Calculated properties

anorpiment (arsenic trisulfide), holes | HSE06 + SOC | peak relaxation-time-normalized power factor at room temperature: 5.3 ×10¹⁰ W/(m K² s) | peak relaxation-time-normalized power factor at 600 K: 12 ×10¹⁰ W/(m K² s) | peak relaxation-time-normalized power factor at 900 K: 17 ×10¹⁰ W/(m K² s)
Fe₂RhPt₄Cu (P4mm, no. 99) | r²SCAN | lowest antisite pair formation energy: -0.55 eV
LaSc₂Zn₆ (P6/mmm, no. 191) | r²SCAN | real part of the relative permittivity at 633 nm: -7.1 | imaginary permittivity ε″ at 633 nm: 15
Ti3Pd2Zn (P4mm) | r²SCAN | rigidity modulus: 47.0 GPa | elastic modulus (E): 127 GPa | Poisson's ratio σ: 0.35 | mass per unit volume: 7.53 g/cm3 | bulk modulus: 146 GPa | universal anisotropy index A^U: 2.9
CdCl2-type CoCl2 (R-3m) | r2SCAN+U+rVV10 | magnetic moment per atom: 0.00 μB/atom
AgPbSbS3 (P21/c) | r²SCAN | Ag-site V_zz: 11.0 ×10²¹ V/m² | Ag-site field-gradient asymmetry parameter: 0.96 | Pb-site V_zz: -6.09 ×10²¹ V/m² | Pb-site field-gradient asymmetry parameter: 0.59 | Sb-site V_zz: -16.5 ×10²¹ V/m² | Sb-site field-gradient asymmetry parameter: 0.41
Ca₂YHfSb₄ (P2/m, no. 10) | r2SCAN+rVV10 | Bader volume averaged over Ca sites: 14.8 Å3 | Bader volume averaged over Y sites: 16.5 Å3 | Bader volume averaged over Hf sites: 16.6 Å3 | Bader volume averaged over Sb sites: 42.6 Å3
BaTe₂F₁₀ (C2/c, no. 15), holes | r2SCAN + SOC | peak relaxation-time-normalized power factor at room temperature: 18 ×10¹⁰ W/(m K² s) | peak relaxation-time-normalized power factor at 600 K: 20 ×10¹⁰ W/(m K² s) | peak relaxation-time-normalized power factor at 900 K: 20 ×10¹⁰ W/(m K² s)
Mn₅Fe₂Ni₇ (P4/mmm, no. 123), biaxially strained by +2.4% in the (001) plane | HSE | D(E) averaged from about 0.4 eV below to about 0.4 eV above E_F: 0.161 states/eV per atom | spin polarization ratio near the Fermi energy: 41.21 % | maximum spin magnetic moment on a single atom: 4.027 μB
ordered Ta₁.₅Nb₀.₅Mo (P4/mmm, no. 123) | PET-OMAD-S (machine-learned potential) | average volume per atom: 16.7 Å³ per atom
Ca₃MnP₃ (Imm2, no. 44) | r²SCAN | PDOS(E_F) of calcium 3d orbitals per eV per atom of Ca: 0.11 | PDOS(E_F) of manganese 3d orbitals per eV per atom of Mn: 0.30 | PDOS(E_F) of phosphorus 3p orbitals per eV per atom of P: 0.34
Ti₂Bi (I4/mmm, no. 139), (103) facet, terminated by half a plane of Ti over Ti and Bi | r²SCAN | isotropic part of the surface stress tensor (positive for tension): 0.6 N/m
Sb₂TeSe₂ (R3m, no. 160), point defect Sn_{Sb}, 3a position (0, 0, 0.21), optimal growth conditions for forming this defect | r2SCAN+rVV10 with HSE06 band edges | defect formation enthalpy with the Fermi energy at midgap: -0.03 eV
HfRh on SiGe(001) | r²SCAN | energy per unit interface area: 0.26 J/m^2
Sb₂Te₂Se (R3m, no. 160) | r2SCAN+rVV10 | percent a-axis strain at 1% volumetric strain: 0.17 | Δc/c (%) per 1% ΔV/V: 0.66
PtICl₃ (C2/m, no. 12) | r2SCAN+rVV10 shifted to the HSE06 gap | calculated optical absorption onset relative to E_g: 0.46 eV | absorption threshold for vertical transitions at α = 10 μm⁻¹: 2.14 eV | optical absorption coefficient for vertical transitions at a wavelength of 589 nm: 6.9 per μm | ideal solar cell efficiency for a 0.5 μm thick absorber with direct absorption only: 21.6 %
Sc₄InC₂Bi (P-6m2, no. 187) | r²SCAN | first-neighbor distance r(Sc–C): 2.27 Å | first-neighbor distance r(Sc–Bi): 3.20 Å | first-neighbor distance r(Sc–In): 3.21 Å
Ca5Cu2Cd (Fmmm), Na substituting for Ca (9-fold site), 1 in 20 | HSE | D(E) averaged from about 0.4 eV below to about 0.4 eV above E_F: 0.541 states/eV per atom
Mg₆Ge₂Si (Immm, no. 71) | r2SCAN shifted to the HSE06 gap | refractive index n along [100] at λ = 589 nm: 4.74 | n (E ∥ b, λ = 589 nm): 4.75 | refractive index n_c at 589 nm: 4.73
NdPt₂ (Fd-3m, no. 227) | r²SCAN | ΔE_f: -1.14 eV atom⁻¹ [experiment: formation enthalpy -293.8 kJ/mol (powder, direct synthesis calorimetry)]
Y₂RhPd (Fm-3m, no. 225) | HSE | D(E) averaged from about 0.2 eV below to about 0.2 eV above E_F: 0.429 states/eV per atom | average v_F: 7.856 10⁵ m/s
DyFeO3 (Pnma) | r²SCAN | rigidity modulus: 89 GPa | elastic modulus (E): 232 GPa
Mg₆S₂SeTe₃ (P3m1, no. 156) | r²SCAN | average volume per atom: 28.4 Å³ per atom
C₅H₂BrI₂N (Pnma, no. 62) | r2SCAN+rVV10 | ΔE_f: 0.20 eV atom⁻¹
C9H6BrNO (P21/c) | r2SCAN+rVV10 shifted to the HSE06 gap | static refractive index n(0): 1.88 | ion-clamped dielectric constant: 3.54 | RI at 589 nm: 1.96 | optical anisotropy Δn in the long-wavelength limit: 0.613 | optical anisotropy Δn (589 nm): 0.741 | constringence: 14
tin(IV) selenite (Sn(SeO₃)₂) (R3, no. 146) | r2SCAN+rVV10 shifted to the HSE06 gap | absorption threshold for vertical transitions at α = 1 μm⁻¹: 4.70 eV | calculated optical absorption onset relative to E_g: 0.10 eV | absorption threshold for vertical transitions at α = 10 μm⁻¹: 4.73 eV | optical absorption coefficient for vertical transitions at a wavelength of 589 nm: 0.00 per μm | ideal solar cell efficiency for a 0.5 μm thick absorber with direct absorption only: 0.0 %
CaAg₂Sn₃ (P6/mmm, no. 191), keeping the BaAg₂Sn₃ lattice | GGA-PBEsol | D(E) averaged from about 0.2 eV below to about 0.2 eV above E_F: 0.406 states/eV per atom
Ra₂CaPoO₆ (Fm-3m, no. 225) | r²SCAN | occupation n_6p per Po atom: 1.3 | mean energy of the filled polonium 6p states measured from the valence band edge: -4.11 eV | occupation n_2p per O atom: 5.2 | mean energy of the filled oxygen 2p states measured from the valence band edge: -1.41 eV
ordered Sn₀.₂₅Ge₀.₇₅S (Pmmm, no. 47) | DFT-LDA (remark: doubtful: it includes the strain energy of another functional's geometry) | ΔE_f: -0.38 eV atom⁻¹
MgMnPt4Al2 (R-3m) | r²SCAN | saturation magnetization: 0.44 T | spin polarisation at the Fermi level: -13 %
Hf₂CN (P4/mmm, no. 123) | r²SCAN | rigidity modulus: 205 GPa | elastic modulus (E): 490 GPa | Poisson's ratio σ: 0.19 | mass per unit volume: 13.2 g/cm3 | bulk modulus: 266 GPa | universal anisotropy index A^U: 0.04
NpP₂O₆F₂ (C2/m, no. 12), 237Np Mössbauer parameters | r2SCAN+rVV10 | δ(Np) relative to NpAl₂: -8 mm/s